Computed values

When the Al self-interstitial in alpha-Al2O3 in R-3c (growth conditions most conducive to defect formation) is calculated with r²SCAN with HSE06 band edges (remark: further charges may be stable), the defect formation energy ΔH_D,q (q = +3, E_F = E_V) is -9.20 eV, the defect formation energy ΔH_D,q (q = +2, E_F = E_V) is -2.27 eV and the defect formation energy ΔH_D,q (q = +1, E_F = E_V) is 4.21 eV.
When Hf3Si2 in P4/mbm (under biaxial strain of -3% in the (110) plane) is calculated with DFT (r2SCAN), the N(E) within ~0.2 eV of E_F is 0.622 states/eV per atom, the ΔE vs. the undeformed cell is 30.26 meV atom⁻¹ and the average in-plane stress (tensile positive) is -9.327 GPa.
We ran DFT (r2SCAN) on Ca6PdIn5 in Immm and found that its bare intraband plasma frequency ħω_p is 5.10 eV, its first (lowest) plasmon energy is 10.70 eV, its plasmonic quality factor −ε_1/ε_2 at 633 nm is 0.70, its fraction of incident sunlight absorbed by an opaque specimen is 33 %, its VLT (10 nm film) is 40 % and its width of the hyperbolic region is 0.00 eV.
We ran hybrid DFT (HSE06) on Ac2MgSiN4 in P2_1/m and found that its calculated band gap is 2.17 eV.
When Sr5Rh2Bi in I4/mcm is calculated with DFT (r2SCAN), the G-modulus is 17.6 GPa, the Young's modulus E is 44.6 GPa, the Poisson's ratio ν is 0.27, the volumetric mass density is 5.45 g/cm^3, the incompressibility K is 31.0 GPa and the universal elastic anisotropy index is 0.42.
When Ba2CaCu3F14 in C2/c is calculated with DFT (r2SCAN), the rms displacement of Cu along the a axis at 298 K is 0.088 Å, the r.m.s. amplitude of vibration of copper parallel to the b axis at 298 K is 0.080 Å, the √⟨u_c²⟩ of Cu at 298 K is 0.081 Å, the rms displacement of F along the a axis at 298 K is 0.116 Å, the r.m.s. amplitude of vibration of fluorine parallel to the b axis at 298 K is 0.113 Å and the √⟨u_c²⟩ of F at 298 K is 0.117 Å.
When Ba2ScPd4Sn3 in P-4m2 is calculated with DFT (r2SCAN), the Sn 5s electron count per atom (filled states) is 1.5, the centre of gravity of the occupied Sn 5s states with respect to the Fermi energy is -7.44 eV, the Sn 5p electron count per atom (filled states) is 3.1 and the centre of gravity of the occupied Sn 5p states with respect to the Fermi energy is -2.45 eV.
When Sr4FeSbO8 in Cmmm is calculated with r²SCAN+U, the size of the spin moment per iron atom with spin-orbit interaction included is 3.98 Bohr magnetons.
We ran hybrid DFT (HSE06) on Ba3UVS6 in R-3c and found that its calculated E_g (direct) is 2.09 eV.
We ran DFT (PBEsol) on ordered Sc0.5Al0.5N in P3m1 (remark: doubtful) and found that its effective mass of electrons is 0.80 m0.
When La2Ir4ZnSi3 in P-4m2 is calculated with DFT (r2SCAN), the La 5d electron count per atom (filled states) is 2.2, the centre of gravity of the occupied La 5d states with respect to the Fermi energy is -3.13 eV, the La 4f electron count per atom (filled states) is 0.2, the centre of gravity of the occupied La 4f states with respect to the Fermi energy is -2.23 eV, the Ir 5d electron count per atom (filled states) is 8.1 and the centre of gravity of the occupied Ir 5d states with respect to the Fermi energy is -3.16 eV.
We ran r²SCAN+U on Ba2NdMoO6 in C2/m and found that its volume per atom is 15.7 Å³ per atom. As measured, Ba2NdMoO6 (P-1) has a volume of 15.36 Å³/atom (diffraction).
We ran r²SCAN+rVV10 on BaMgGeS4 in Fdd2 and found that its valence-band separation E_v1 − E_v2 is 0.00 eV.
When RhPdZnAl in P4mm is calculated with DFT (r2SCAN), the ħω_p is 5.53 eV, the root-mean-square Fermi velocity is 7.62 ×10⁵ m/s, the ρ_0λ product is 13.7 ×10⁻¹⁶ Ω m², the plasma frequency along the direction where it is lowest is 4.76 eV, the maximum plasma energy ħω_p is 5.88 eV and the best-axis ρλ is 11.8 ×10⁻¹⁶ Ω m².
We ran r²SCAN+rVV10 on Ag3Pb2Cl7 in Cmc2_1 and found that its G-modulus is 8 GPa and its Young's modulus E is 22 GPa.
We ran DFT (r2SCAN) on Na3GaS3 in P2_1/c and found that its closest Ga–S contact distance is 2.24 Å and its closest Na–S contact distance is 2.76 Å.